DFT results

- c-silicon, at a pressure of 2 GPa: GGA-PBEsol (remark: doubtful) mean linear thermal expansion coefficient at 300 K 1.621 10⁻⁶/K; vs measured: Si (Fd-3m) at ambient pressure: linear thermal expansion coefficient = 2.6 10⁻⁶/K (300 K)
- fcc calcium (Fm-3m, No. 225): GGA-PBEsol (remark: doubtful) mean linear thermal expansion coefficient at 300 K 20.01 10⁻⁶/K, mean Grüneisen parameter at 300 K 1.051; vs measured: linear thermal expansion coefficient = 22 10⁻⁶/K (fcc, 298 K), Grüneisen parameter = 1.14 (fcc)